SiO₂ (C222₁), Al_Si center by r2SCAN with HSE06 band edges (remark: further charges may be stable) => zero phonon line (electron capture at charge 0) 4.75 eV, relaxation energy (electron capture at charge 0) 1.45 eV, mean phonon energy (electron capture at charge 0) 88 meV, lower bound on the Huang Rhys factor (electron capture at charge 0) 16.5, classical barrier to nonradiative capture (electron capture at charge 0) 1.87 eV, emission peak if radiative (electron capture at charge 0) 3.30 eV
Zr2Ni2Sn (Cmmm), 119Sn Mössbauer spectrum by DFT-r2SCAN => isomer shift against CaSnO3 or SnO2 (Sn) 1.69 mm/s, quadrupole splitting (Sn) 1.43 mm/s, field gradient Vzz (Sn) -15.2 ×10²¹ V/m², field gradient's asymmetry (Sn) 0.92
Sc₂ZnIn₂ (Amm2) by DFT-r2SCAN => colour CIELAB (L*) 75, colour CIELAB (a*) 0.00, colour CIELAB (b*) 1, colour CIELAB (C*) 1
Cd₂TiO₄ (P4₃22) by DFT-HSE06 => formation energy -1.99 eV per atom
Eu₅V₃O₇S₆ (Pmmn) by DFT-r2SCAN => states at the Fermi level 0.89 per eV per atom
TaRu on AlGaN2(000-1) by r2SCAN with HSE06 band edges (remark: this method failed its lab check) => electron barrier 1.49 eV, hole barrier 2.70 eV
LaAsTe(100)/neodymium orthoborate (100) stack by r2SCAN+rVV10 with HSE06 band edges (remark: 4f levels left out) => valence offset (film less substrate) 5.10 eV, conduction offset (film less substrate) -0.86 eV
ordered AuAlS₀.₅Se₁.₅ (C2) by SOGGA11 (remark: doubtful: it relaxed to a cell whose proportions differ from the given one's by over 8%; without LO-TO splitting) => highest zone-center phonon 379 cm⁻¹
Mn2FeMoO6 (R3) by optB88-vdW (remark: doubtful) => density of states within about 0.2 eV of the Fermi level 0.670 states/eV per atom, spin polarisation near the Fermi level -50.05 %, largest spin moment on one atom 3.653 μB; vs measured: ordered moment 3.8 μB (for Mn, 10 K, powder neutron diffraction)
SrLaMgTaO₆ (Pc), V_Mg center by r2SCAN with HSE06 band edges => transition level below conduction band (+4/+3) 5.04 eV, transition level below conduction band (+3/+2) 4.76 eV, transition level above valence band (+2/-1) 1.22 eV, transition level below conduction band (+2/-1) 4.58 eV
Tl₂TcCl₆ (Fm3̄m) by DFT-HSE06 => computed least direct gap 3.07 eV
titanium nitride (100)/hafnium dihydride (101) interface by r2SCAN+rVV10 => work of separation 2.02 J/m², shortest distance across 1.98 Å, contact potential -0.994 eV
HfSn₂Se₆ (R3̄) by HSE06+D3(BJ) => volume 24.7 Å³ per atom
Mn₂Fe₅Ga (I4/mmm) by DFT-PBEsol => lowest optical phonon at the zone centre (negative if imaginary) 168.6 cm⁻¹
Y₃Ag₂Zn₉ (Immm), (011) surface, top layer Zn, then YAgZn by DFT-r2SCAN => work function 3.74 eV
BaTiTeO₆ (P312), conduction electrons by HSE06+SOC => highest power factor over relaxation time (300 K) 5.1 ×10¹⁰ W/(m K² s), highest power factor over relaxation time (600 K) 14 ×10¹⁰ W/(m K² s), highest power factor over relaxation time (900 K) 21 ×10¹⁰ W/(m K² s)
CaSbS₂I (C2/m) by r2SCAN+rVV10 => hole mass (at 9° from [101]) 0.78 m_e, hole mass (along b) 1.0 m_e, hole mass (at 7° from [10−1]) 3.0 m_e
CoPd₈ (I4/mmm) by DFT-r2SCAN => site moments (Co) 2.36 μB
Na2SrMg(PO4)2 (P21/c) by DFT-r2SCAN => distance to the next valence band 0.00 eV
CaPtGa (Pnma) by DFT-r2SCAN => states at the Fermi level 0.55 per eV per atom
ScRu3Sn2 (P-3m1) by DFT-r2SCAN => formation energy -0.45 eV per atom
TiNi₄Pd (F4̄3m) by DFT-r2SCAN => magnetic moment 0.19 μB per atom
La₂H₄S (R3̄m) by DFT-r2SCAN => rms displacement at 298 K (La, c) 0.076 Å, rms displacement at 298 K (La, perpendicular to c) 0.069 Å, rms displacement at 298 K (H, c) 0.178 Å, rms displacement at 298 K (H, perpendicular to c) 0.149 Å, rms displacement at 298 K (S, c) 0.080 Å, rms displacement at 298 K (S, perpendicular to c) 0.088 Å
MgHg2Se3 (Imm2) by r2SCAN+SOC (remark: The undoped crystal's own electrons and holes change the coefficient by 10 μV/K or more up to 10¹⁸ per cm³ at 600 K and up to 10¹⁹ at 900 K, and the second set's often at heavier doping and lower temperature too. Those values, of which some even have their sign reversed, hang on the gap, and on giving electrons and holes the same relaxation time. r2SCAN usually makes a gap too narrow. HSE06 gives these bands a gap of 0.88 eV) => undoped carriers of each sign (300 K) 4.2e+14 per cm³, undoped carriers of each sign (600 K) 1.3e+17 per cm³, undoped carriers of each sign (900 K) 1.2e+18 per cm³